DFT results

Calculations on a (110) slab of Sc$_5$As$_2$ [C2/c, No. 15] with r²SCAN yield a γ$_{surf}$ of 1.28 J m-2.

With r²SCAN, we obtain for ZrPt$_2$Zn$_2$ [I4/mmm, No. 139] an electric field gradient V$_{zz}$ at Zr of 12.0 ×10²¹ V/m², an asymmetry parameter of the electric field gradient at Zr of 0.00, a Zr quadrupolar coupling constant C$_Q$ (absolute value) of 51.0 MHz, a highest-frequency Zr NQR line of 15.3 MHz, an electric field gradient V$_{zz}$ at Zn of -3.34 ×10²¹ V/m² and an asymmetry parameter of the electric field gradient at Zn of 0.00.

With PBEsol+D3(BJ), we obtain for CuGaI$_4$ [I$\bar{4}$, No. 82] (at 1.5 GPa) a mean atomic volume of 30.2 Å³/atom. As measured, CuGaI4 (I-4) at ambient pressure has a volume of 35.91 Å³/atom (diffraction).

Calculations on Ni$_2$CuSn [I4/mmm, No. 139] with GGA-PBEsol yield a wavenumber of the lowest-lying optical phonon at the Brillouin zone centre (negative if imaginary) of 148.3 cm^-1.

With HSE, we obtain for Y$_2$MnS$_4$ [Fd$\bar{3}$m, No. 227] (+3% uniaxial strain along [001]) a largest on-site spin moment of 4.313 Bohr magnetons.

With OFR2, we obtain for ordered NaSe$_{0.5}$S$_{0.5}$ [P6$_3$mc, No. 186] a mean atomic volume of 22.7 Å³/atom.

With r²SCAN, we obtain for LaMg$_6$Ag$_6$ [Immm, No. 71] a lightness in the CIE L*a*b* color space of 88, a CIELAB red-green coordinate a* of 2, a CIELAB b* of 6 and a C*$_{ab}$ of 6.

With HSE, we obtain for In$_2$Al$_4$N$_3$As$_3$ [P3m1, No. 156] (+4.5% shear strain between [0001] and [1-100]) a density of states within about 0.4 eV of the Fermi energy of 0.043 states/eV per atom.

Calculations on CaMg$_5$As$_4$ [P$\bar{3}$m1, No. 164] (at 600 K) with r²SCAN yield a lattice thermal conductivity of 1.1 W m-1 K-1, a monoisotopic lattice thermal conductivity of 1.1 W m-1 K-1, a lattice thermal conductivity κ$_L$ for 100 nm grains of 1.0 W m-1 K-1, a lattice thermal diffusivity of 0.62 mm²/s, a C$_V$ per unit volume of 1.83 MJ/(m³ K) and a heat-capacity-weighted mean anharmonic linewidth relative to frequency (%) of 7.4.

Calculations on TiPd6Cu [P4/mmm] with r²SCAN yield a reflectivity (450 nm) of 66 %, a reflectivity (550 nm) of 69 %, a reflectivity (633 nm) of 66 % and a reflectivity (650 nm) of 65 %.

With r²SCAN, we obtain for ordered InSb$_{0.5}$As$_{0.5}$ [P$\bar{4}$m2, No. 115] a wavenumber of the lowest-lying optical phonon at the Brillouin zone centre (negative if imaginary) of 45.89 cm^-1, a lattice thermal conductivity (κ$_{xx}$ + κ$_{yy}$ + κ$_{zz}$)/3 at 300 K of 13.55 W m-1 K-1, a κ$_{ph}$(300 K) perpendicular to the c axis of 14.06 W m-1 K-1, a lattice thermal conductivity in the c direction at 300 K of 12.53 W m-1 K-1 and a Tr(κ$_L$)/3 at 300 K with zero isotopic mass variance of 13.60 W m-1 K-1.

Calculations on K on the Ba site in BaSc$_2$Si$_3$O$_{10}$ [P2$_1$/m, No. 11] with HSE (remark: further charges may be stable) yield a (0/−) defect level above the top of the valence band of 0.70 eV and a (0/−) defect level below the bottom of the conduction band of 6.14 eV.

Calculations on LaIrIn$_2$ [Cmcm, No. 63] with r²SCAN yield a mean E$_{vac}$ for a set of vacancies of 1.24 eV.

With r²SCAN, we obtain for LaRhAsF [P4/nmm, No. 129] a La 5d contribution to N(E$_F$) in states per eV per La atom of 0.35, a La 4f contribution to N(E$_F$) in states per eV per La atom of 0.092, a Rh 4d contribution to N(E$_F$) in states per eV per Rh atom of 0.40, an As 4s contribution to N(E$_F$) in states per eV per As atom of 0.004, an As 4p contribution to N(E$_F$) in states per eV per As atom of 0.23 and a F 2p contribution to N(E$_F$) in states per eV per F atom of 0.014.

With r2SCAN+rVV10, we obtain for melt-quenched amorphous germanium-arsenic-tellurium (20 at.% Ge, 19 at.% As and 61 at.% Te) (remark: a learned potential made the glass; this method failed its lab check; its conductivities tend to be low) an Allen–Feldman thermal conductivity κ$_{AF}$ at T = 600 K of 0.140 W m-1 K-1.

With r2SCAN+rVV10, we obtain for La$_2$ZnSnBi$_3$ [P$\bar{4}$m2, No. 115] a Bi 6p contribution to N(E$_F$) in states per eV per Bi atom of 0.40.